Calculated properties

[HSE] diamond cubic Si, germanium-hydrogen pair (Ge_Si–H_i): spin magnetic moment in the +1 charge state = 0 μB, spin magnetic moment in the -1 charge state = 0 μB
[r²SCAN] SrVFeP2 in #119 (remark: doubtful): heat of formation = -0.92 eV/atom
[r²SCAN+rVV10] CaO2 (001) [I4/mmm]/GaP (110) [F-43m]: ideal work of separation (W_sep) = 1.77 J/m², shortest nearest-neighbour distance across the interface = 1.56 Å, interface dipole potential step ΔV = -0.49 eV
[r²SCAN+rVV10] Ru2Si (001) [Pnma]/SrTiO3 (110) [Pm-3m] (remark: this method failed a lab check: work of separation): ideal work of separation (W_sep) = 1.79 J/m²
[HSE] MgZr2O2N2 in F-43m: computed electronic band gap = 3.42 eV
[r²SCAN] Y2Au3Zn in #69: absorption cross section per particle volume (C_abs/V) for a small sphere immersed in water, 400 to 700 nm = 33 μm²/μm³, absorption cross section per particle volume (C_abs/V) for a small sphere immersed in water, 700 to 1350 nm = 5.0 μm²/μm³
[HSE] Cs2HgSeBr6 in I4/mmm: computed electronic band gap = 1.86 eV
[r²SCAN+rVV10] AuSn4 (001) [Ccce]/Bi2Te3 (0001) [R-3m]: shortest nearest-neighbour distance across the interface = 3.11 Å
[r²SCAN] TaMn3Pd12 in #123: length of lattice vector a = 3.920 Å, lattice parameter c = 15.63 Å, mass per unit volume = 11.22 g/cc, avg. NN distance rNN = 2.745 Å
[GGA-PBEsol] Ta3W5 in #229: isotropic Poisson ratio (VRH) = 0.327, isotropic aggregate VP = 4.790 km/s, transverse sound velocity vt of the polycrystalline aggregate = 2.429 km/s, Debye temperature from elastic constants = 319.7 K
[r²SCAN + spin-orbit coupling] AgAl11O17 in #63: r2SCAN band gap with spin-orbit coupling = 3.68 eV
[r²SCAN] CrRh3 in Pm-3m: N(EF) = 0.95 per eV per atom
[r²SCAN] La3CuIn3 in #12: heat of formation = -0.53 eV/atom
[r²SCAN+rVV10] Ti3Ni4 in #139: volume per atom = 12.8 Å³ per atom; vs lab value: Ti3Ni4 (R-3): volume = 13.03 Å³/atom (293 K, diffraction)
[optB88-vdW] HfPdCoSi2 in I-4m2: average DOS within approximately ±0.2 eV of the Fermi level = 0.640 states/eV per atom
[GGA-PBEsol] Co8NiAg in #156, +3% biaxial strain in the (11-20) plane, other dimensions held: net magnetization = 1.40 μB/atom
[DFT-LDA] In3AlAs4 in P3m1, +1.5% biaxial strain in the (0001) plane (remark: without LO-TO splitting): ω_max(Γ) = 346 cm^-1
[r²SCAN+rVV10] SnBi3 in #25: ε″ (interband, 0.5 eV) = 105, ε″ (interband, 0.75 eV) = 90, ε″ (interband, 1 eV) = 57, ε″ (interband, 1.25 eV) = 61, ε″ (interband, 1.5 eV) = 47, ε″ (interband, 2 eV) = 24
[G0W0+BSE] ZrGeO4 in P4/nbm, +2% biaxial strain in the (001) plane: binding energy of the first direct exciton = 0.589 eV, photon energy of the first optically allowed exciton resonance = 4.623 eV, refractive index n at 589 nm with electron-hole interaction = 2.242
[r²SCAN+rVV10 shifted to the HSE06 gap] Ag2HgCl4 in #121: computed absorption edge offset above Eg = 0.02 eV, energy at which direct absorption first reaches 10 per micrometre = 3.88 eV, linear absorption coefficient (direct transitions, 589 nm) = 0.00 per μm, limiting efficiency of a 0.5-micrometre-thick solar cell based on the direct absorption spectrum = 11.0 %
[r²SCAN] O-Zn-Sn glass (20 at.% Zn and 20 at.% Sn, balance O), carbon interstitial (C_i), mean over sites, Fermi level at the valence band's top, against graphite (remark: the same calculation in HSE06 failed its lab check; a learned potential made the glass; only 3 of 6 sites gave a value): defect formation energy (q = -1) = 4.96 eV
[HSE06 + spin-orbit coupling] BaNiC2 in #38: intrinsic Seebeck coefficient at 600 K = 70 μV/K, intrinsic Seebeck coefficient at 900 K = 25 μV/K
[r²SCAN+U] Ca2VO4 in P21/c: E above hull = 45 meV/atom, mass per unit volume = 3.51 g/cc
[HSE] alpha-quartz SiO2 in #154, carbon-sulfur pair (CSi–SO) (remark: C_Si–S_O can rearrange into a lower defect; the host may rearrange around C_Si–S_O(+2); shallow levels aren't counted): highest charge state in which the defect is stable = 2 e